Simulation summary

Calculations on hexagonal MnS8V3 (space group P6_3mc) with r²SCAN yield an average volume per atom of 18.2 Å^3/atom.

With r²SCAN, we obtain for tetragonal B18La2Sr (space group P4/mmm) a wavelength of the dip in R(λ) of 710 nm and a dip reflectance of 7 %.

Calculations on MnGa2Se4 (space group I-42m) with r2SCAN and PBEsol+U yield an elastic constant C11 of 64.3 GPa, an elastic constant C12 of 45.2 GPa, an elastic constant C13 of 26.9 GPa, an elastic constant C33 of 54.5 GPa, an elastic constant C44 of 23.2 GPa and an elastic constant C66 of 43.7 GPa.

Calculations on rhombohedral Mg2O6ScTa (space group R3) with r²SCAN yield a modulus of elasticity in shear of 94.5 GPa, a modulus of elasticity of 240 GPa, a Poisson ratio of 0.27, a calculated density of 5.61 g/cm^3, a bulk modulus B of 173 GPa and a universal anisotropy of 0.07.

Calculations on orthorhombic BaY2CuO5 (Y211) (space group Pnma) with r²SCAN yield a convex hull distance ΔE_hull of 0.0 meV/atom, an atomization energy per atom of 6.14 eV atom⁻¹ and a calculated density of 6.19 g/cm^3. Experiment gives it a density of 6.197 g/cm³ (orthorhombic).

With PBEsol, we obtain for chalcopyrite magnesium germanium arsenide (under 2 GPa pressure) a lowest optical-branch frequency at the BZ center (negative for an imaginary mode) of 56.17 cm^-1.

Calculations on monoclinic B2Ba2CuO6 (space group C2/m) with r2SCAN+U yield a theoretical direct gap Eg^dir of 2.26 eV.

Calculations on a carbon-on-arsenic substitution (site 5 of 8) in rhombohedral Al3As8Ga3In2 (space group R3m) (dopant: C, 12.5%) with LAK yield a theoretical maximum gap around the Fermi energy of 0.974 eV and a theoretical energy separation between the highest filled and lowest empty states of 0.000 eV.

With r²SCAN, we obtain for AlPO4 (space group C2) (remark: signs depend on the cell's orientation) a purely electronic Pockels coefficient r12 of 0.10 pm/V, a purely electronic Pockels coefficient r32 of 0.05 pm/V, a purely electronic Pockels coefficient r22 of -0.12 pm/V, a purely electronic Pockels coefficient r61 of 0.10 pm/V, a purely electronic Pockels coefficient r43 of 0.05 pm/V and a purely electronic Pockels coefficient r41 of -0.03 pm/V.

Calculations on a fluorine-on-selenium substitution in tetragonal ThOSe (thorium oxyselenide) (space group P4/nmm) with r2SCAN with HSE06 band edges yield a (0/+) defect level above the top of the valence band of 1.60 eV and a (0/+) defect level below the bottom of the conduction band of 0.01 eV.

Calculations on CaScIn (space group Pnma) with r²SCAN yield an unsigned quadrupole coupling constant (QCC) of Sc of 6.41 MHz, a highest NQR transition frequency for Sc of 1.28 MHz, a Vzz at the In nucleus of -3.97 ×10²¹ V/m², an asymmetry parameter η of the In EFG tensor of 0.58, an unsigned quadrupole coupling constant (QCC) of In of 74.1 MHz and a highest NQR transition frequency for In of 12.0 MHz.

Calculations on a nitrogen-on-oxygen substitution in double perovskite barium yttrium tantalate (space group Fm-3m) with DD-RSH-CAM (remark: The perfect crystal gains by a distortion that a defect or a carrier set off in another calculation, so it is probably unstable at 0 K, and these numbers are for the undistorted form) yield a (2+/3+) defect level above the top of the valence band of 1.58 eV, a (2+/3+) defect level below the bottom of the conduction band of 4.64 eV, a (−/0) defect level above the top of the valence band of 2.80 eV and a (−/0) defect level below the bottom of the conduction band of 3.42 eV.

With r2SCAN+rVV10, for the best-conducting or the mean polarisation, we obtain for rhombohedral AgSbTe2 (silver antimony telluride) (space group R-3m) (remark: above a zero of ε1 at 0.44 eV that is too damped to count) a lowest plasmon energy ħω_p (highest-conductivity or averaged polarization) of 6.53 eV.

With r2SCAN with HSE06 band edges, we obtain for Mg vacancy in Ca4MgSi2N6 (space group Fddd) (in the growth that favours it most) a formation energy (charge +2, Fermi level at VBM) of 3.85 eV, a formation energy (charge +1, Fermi level at VBM) of 4.06 eV, a formation energy (charge -1, Fermi level at VBM) of 4.62 eV and a formation energy (charge -2, Fermi level at VBM) of 5.70 eV.

Calculations on orthorhombic Ni4P4U3 (space group Immm) with r²SCAN yield a density of states at the Fermi energy of 0.90 per eV per atom.

Calculations on PtSi2O4 (space group P21/c) (-2% uniaxial strain along [100]) with r2SCAN+rVV10 yield an a-axis length of 4.578 Å, a lattice parameter b of 5.700 Å, a unit-cell edge length c of 6.212 Å, a calculated density of 7.181 g/cm^3, an avg. NN distance rNN of 1.784 Å and a shortest center-to-vertex distance in the O coordination polyhedron of 1.740 Å.

Calculations on tetragonal Au4Mg4Pt (space group I4/mmm) with LDA (VWN) yield a density of electronic states g(E) within roughly 0.2 eV on either side of the Fermi level of 0.337 states/eV per atom.

With r2SCAN+rVV10, we obtain for tetragonal AlBaGaSe4 (space group P4/nbm) (T/K = 600) a κ-weighted median phonon group velocity for transport along the least conductive direction of 1.2 km s⁻¹ and a median lifetime of heat-carrying phonons along the direction of lowest thermal conductivity of 7.8 ps.

Calculations on trigonal AlGaLa2Ni4 (space group P-3m1) with r²SCAN yield an unscreened plasma frequency of 4.34 eV, an rms electron group velocity at EF of 4.22 ×10⁵ m/s, a ρλ of 12.0 ×10⁻¹⁶ Ω m², a smallest principal plasma frequency of 3.37 eV, a largest intraband plasma frequency of 4.76 eV and a ρλ product along the best axis of 10.3 ×10⁻¹⁶ Ω m².

With r²SCAN, we obtain for cubic OY3Zr (space group Pm-3m) a nearest-neighbour bond length d(Y–O) of 2.44 Å and a nearest-neighbour bond length d(Y–Zr) of 3.46 Å.

Calculations on orthorhombic La3Mn4Sn4 (space group Immm) with r²SCAN yield a normalized volume derivative of the magnetic moment, (V/M)(dM/dV) of 0.36 and a bulk modulus B of 65.3 GPa.

With r2SCAN+rVV10, we obtain for Pb(111) on PbWO4(101) (scheelite structure) (remark: this method failed a lab check: a work of adhesion's change between two substrates) a work of separation of 0.350 J/m2, a Wad (capped at 2γ_metal) of 0.346 J/m2 and a contact angle of 105 deg.

Calculations on 2H delafossite AgInO2 with PET-MAD-S 1.6 (machine-learned potential) yield an average volume per atom of 14.7 Å^3/atom. As measured, AgInO2 (R-3m) has a volume of 14.63 Å³/atom (diffraction).

Calculations on orthorhombic Ca2MnSb2 (space group Cmc2_1) with r²SCAN yield a mean local plus induced spin moment per Mn atom of 4.8 μB.

Calculations on tetragonal NbO6Ta2 (space group P4_2/mnm) with r²SCAN yield a Nb spin moment magnitude (with SOC) of 0.31 μB.

Calculations on orthorhombic AlIrMn2 (space group Pnma) with r²SCAN yield a theoretical band gap Eg of 0.00 eV.

Calculations on a nickel-on-indium substitution in monoclinic ordered In0.125Al0.875N (space group Cm) with HSE06 yield a ZPL (e⁻ capture at q = 0) of 2.28 eV, a lattice reorganization energy λ (e⁻ capture, initial q = 0) of 0.63 eV, an average phonon energy ⟨ħω⟩ for electron trapping at a defect of charge 0 of 88 meV, a Huang–Rhys factor S (lower bound, electron capture, q = 0) of 7.2, a classical energy barrier to non-radiative electron capture by the defect in charge state 0 of 1.08 eV and a PL peak position for radiative electron capture by the 0 charge state of 1.65 eV.

With r²SCAN, we obtain for monoclinic C6HfZr5 (space group C2/m) an elastic constant C46 of 8.1 GPa.

With r²SCAN, we obtain for orthorhombic GeRh4Sc2Si (space group Amm2) a per-atom electron population of the occupied Sc(3d) states of 1.8, an occupied Sc 3d band center relative to the Fermi level of -2.41 eV, a per-atom electron population of the occupied Rh(4d) states of 8.4, an occupied Rh 4d band center relative to the Fermi level of -2.76 eV, a per-atom electron population of the occupied Ge(4s) states of 1.4 and an occupied Ge 4s band center relative to the Fermi level of -9.53 eV.

Calculations on hexagonal CoLa6Te2 (space group P-62m) with r2SCAN+rVV10 yield a calculated density of 7.11 g/cm^3.

With r²SCAN, we obtain for rhombohedral PdRh (space group R-3m) a partial DOS of Rh 4d states at EF per eV and Rh atom of 1.94 and a partial DOS of Pd 4d states at EF per eV and Pd atom of 1.40.

Calculations on CsZn5Cl11 (space group C2/m) with r2SCAN+rVV10 yield a convex hull distance ΔE_hull of 63 meV/atom, an atomization energy per atom of 2.88 eV atom⁻¹ and a calculated density of 3.36 g/cm^3.